Atomic electron affinity
- Te: 1.97 eV
- Ce: 0.60 eV
- K: 0.50 eV
- Si: 1.39 eV